Simulation summary

| Crystal | Symmetry | System | Functional | Remark | Result | measured |
|---|---|---|---|---|---|---|
| NASICON-type RbHf₂(PO₄)₃ | - | at 300 kelvin | r²SCAN | - | κ_ph ∥ a 1.4 W m⁻¹ K⁻¹; κ_L,b 1.4 W m⁻¹ K⁻¹; lattice thermal conductivity κ_l in the c direction 1.3 W m⁻¹ K⁻¹ | - |
| Li₆Np₂O₇ (lithium neptunium oxide) | #2 | - | r2SCAN+U | - | E_f -2.65 eV/atom | - |
| AgZn₂AlSe₄ (silver zinc aluminum selenide) | #121 | (110) surface plane, outermost layer Se, subsurface 2 Zn, from the bulk band edges | HSE | - | surface electron affinity χ 4.19 eV | - |
| 2H-MoS₂ | - | carbon–carbon defect pair (C_S–C_S) | HSE | - | complex binding energy ((C_S–C_S)⁰ formed from C_S⁰ + C_S⁰, positive = bound) 0.72 eV; complex binding energy ((C_S–C_S)⁻¹ formed from C_S⁻¹ + C_S⁰, positive = bound) 1.00 eV; complex binding energy ((C_S–C_S)⁻² formed from C_S⁻¹ + C_S⁻¹, positive = bound) 0.77 eV | - |
| Ag₅SbS₄ | #36 | p-type conduction | r2SCAN + SOC | The undoped crystal's own electrons and holes change the coefficient by 10 μV/K or more up to 10¹⁸ per cm³ at 900 K, and the second set's often at heavier doping and lower temperature too. Those values hang on the gap, and on giving electrons and holes the same relaxation time. r2SCAN usually makes a gap too narrow. HSE06 gives these bands a gap of 1.54 eV | (PF/τ)_max (300 K) 12 ×10¹⁰ W/(m K² s); (PF/τ)_max (600 K) 23 ×10¹⁰ W/(m K² s); (PF/τ)_max (900 K) 30 ×10¹⁰ W/(m K² s) | - |
| CrBe12 | I4/mmm | - | r²SCAN | - | Curie temperature (Tc) 968 K; magnetic transition temperature (MFA) 1270 K; Curie–Weiss θ 1270 K; magnon bandwidth 548 meV | Curie temperature 50 K (approximate) |
| L12 Pt3Ag | Pm-3m | - | r²SCAN | - | V/N 15.6 Å³/atom | volume 14.83 Å³/atom (diffraction) |
| Fe14CoNi | Cmmm | - | r²SCAN | - | V/N 11.6 Å³/atom | - |
| Ti₃TlN (titanium thallium nitride) | #63 | - | the Boltzmann equation for a metal (r2SCAN, scaled by Ziman's formula, with PBEsol's spin-orbit correction) | - | r2SCAN Ziman electron-phonon resistivity at 77 K, SOC-corrected where applicable 5.60 micro-ohm cm | - |
| Cd₂SrWO₆ (cadmium strontium tungsten oxide) | #12 | - | GGA-PBEsol | doubtful: two programs disagree under PBEsol | static dielectric constant 63.2 | - |
| VB3 | C2/m | (010) surface, ending in VB3 over VB3 | r²SCAN | - | vacuum work function 4.88 eV | - |
| ordered SrMg₀.₇₅Zn₁.₂₅N₂ | #156 | - | r2SCANh | - | E_f -0.61 eV/atom | - |
| CuAsO₄ | #12 | arsenic antisite on the copper site (As_Cu) | r2SCAN+rVV10 with HSE06 band edges | further charges may be stable | ZPL (h⁺ capture at q = +1) 1.28 eV; relaxation energy for hole capture in charge state +1 0.66 eV; avg. phonon energy (h⁺ capture at q = +1) 42 meV; lower-bound Huang-Rhys factor for capture of a hole by the defect with charge +1 15.8; classical barrier ΔE_b for non-radiative hole capture in the +1 charge state 0.15 eV; emission peak energy for radiative hole capture in charge state +1 0.62 eV | - |
| La₂NiGaO₆ (lanthanum nickel gallium oxide) | #12 | ferromagnetic (001) sheets with alternating magnetization | HSE | - | net magnetization 0.00 μB/atom | - |
| intermetallic NiRhCu₂ | #12 | - | r²SCAN | - | E_f 0.05 eV/atom | - |
| LaIBrF | #160 | - | r2SCAN+rVV10 | - | E_f -2.89 eV/atom | - |
| Pd2PtCd | Cmmm | - | r²SCAN | - | volume-normalised absorption cross-section of a small spherical particle in water over 400–700 nm 20 μm²/μm³; volume-normalised absorption cross-section of a small spherical particle in water over 700–1350 nm 3.9 μm²/μm³ | - |
| Ba0.5Sr0.5S3 | P-421m | random alloy | HSE | - | theoretical band gap 2.52 eV | - |
| SmRu₂Si₂ (samarium ruthenium silicide) | #139 | - | r²SCAN | - | mean Bader charge on samarium atoms 1.66 e; mean Bader charge on ruthenium atoms -1.07 e; mean Bader charge on silicon atoms 0.24 e | - |
| Ba₃La₂YTe₆ (barium lanthanum yttrium telluride) | #12 | - | r2SCAN+rVV10 | - | electron occupation of the 5p subshell per barium atom 6.0; centroid of the occupied Ba 5p PDOS (E_F = 0) -14.68 eV; electron occupation of the 5d subshell per lanthanum atom 2.2; electron occupation of the 4f subshell per lanthanum atom 0.2; centroid of the occupied La 4f PDOS (E_F = 0) -2.51 eV; electron occupation of the 4d subshell per yttrium atom 2.0 | - |
| Co23B6 | Fm-3m | at 300 K | r²SCAN | - | Λ_median of heat-carrying phonons 30 nm; median v_g of heat-carrying phonons 3.0 km s⁻¹; κ-weighted median phonon relaxation time 11 ps | - |
| W₂C (tungsten carbide) | #162 | (112̄0) in-plane biaxial strain of +2%, no out-of-plane cell relaxation | DFT-LDA | - | DOS within ~0.2 eV of E_F 0.618 states/eV per atom | - |
| junction between InP and AlAs₀.₂₅P₀.₃₁₂₅Sb₀.₄₃₇₅ on InP(001) | - | - | HSE06 + SOC | - | hole barrier from InP into AlAs₀.₂₅P₀.₃₁₂₅Sb₀.₄₃₇₅ -0.368 eV; theoretical bandgap of InP 1.384 eV; theoretical bandgap of AlAs₀.₂₅P₀.₃₁₂₅Sb₀.₄₃₇₅ 1.409 eV | - |
| PbGaAlS₄ (lead gallium aluminum sulfide) | #125 | - | r2SCAN+rVV10+SOC | - | average electron effective mass 0.27 m_0 | - |